First-principles data

formula & space group & system & observed & method & remark & result \\
\hline
rhombohedral BiAlO3 & R3c & - & density = 8.201 g/cm³ (perovskite, from unit-cell volume) & r²SCAN & - & density ρ 8.47 g/cm³; cohesive energy Ec 5.14 eV per atom \\
MnCo3 & P4/mmm, No. 123 & - & - & r²SCAN & - & ε1 at 633 nm -1.7; imaginary dielectric function ε2(633 nm) 22 \\
KTaW5S12 & Pm & - & - & the study of doping limits (r²SCAN+rVV10, against HSE06's band edges) & - & p-type Fermi level limit above Ev 0.87 eV; n-type doping limit below the CBM 0.94 eV; doping limit (lesser of n-type and p-type) 0.87 eV \\
YCuS2 & Pnma & - & - & HSE06 & - & calculated lowest direct band-gap energy E_dir 2.823 eV; structural energy difference relative to the C2/m form 0.80 meV per atom \\
pyrite-type RuTe2 & - & - & volume = 21.75 Å³/atom (diffraction) & r²SCAN+rVV10 & - & cell volume per atom 22.0 Å³/atom \\
ordered Cs0.4Li0.6I & C2/m, No. 12 & at 2 gigapascals & - & optB88-vdW & - & calculated lowest direct band-gap energy E_dir 4.164 eV \\
crystalline Ag3Ti/amorphous Al2O3 interface & - & - & - & r²SCAN with HSE06 band edges & a learned potential made the glass; doubtful & hole injection barrier 4.284 eV \\
La2Zn5Ge3 & Ibam, No. 72 & - & - & r²SCAN & - & E_f -0.54 eV per atom \\